Computed values

Crystal; Space group; Functional; Remark; Result; observed
SrEr₂Se₄; Pnma; r2SCAN+rVV10; -; "shortest Er–Se bond length 2.77 Å; shortest Sr–Se bond length 3.18 Å"; -
NbSeBr₃; P2/c; r2SCAN+rVV10; -; formation energy per atom -0.99 eV/atom; -
RbHoSe4; P4/nbm; hybrid DFT (HSE06); 4f levels left out; computed direct band gap 2.09 eV; -
Sr₂PdIrO₆; C2/m; DFT (r2SCAN); -; average electron effective mass 3.90 m₀; -
Sr₃FeN₃; P6₃/m; DFT (r2SCAN); -; magnetic moment 0.00 μB/atom; -
ilmenite-type TiSnO3; R-3; r2SCAN+rVV10 and r2SCAN; -; "hole Fröhlich parameter α_h 1.19; hole polaron binding energy 87 meV; effective mass of the hole polaron 0.55 m₀; mean longitudinal optical phonon energy 73 meV"; -
zinc-blende MgTe; -; hybrid DFT (HSE06); -; "computed largest energy gap near the Fermi level 3.304 eV; computed E_gap (HOMO-LUMO) 3.304 eV"; band gap = 3.6 eV
Co₂RhIr₂; P3̄m1; DFT (r2SCAN); -; magnetic moment 0.79 μB/atom; -